Computed values

orthorhombic cobalt ditelluride (space group Pnnm, #58) / r²SCAN, at 300 K with vibrations / volume at 300 K with vibrations by r2SCAN: 22.65 Å³ per atom; vs experimental value: volume 21.60 Å³/atom (diffraction)
tetragonal Al1 Cu2 In1 Te4 (space group I4̄, #82) / r²SCAN+rVV10, at 300 K with vibrations / volume at 300 K with vibrations by r2SCAN: 28.64 Å³ per atom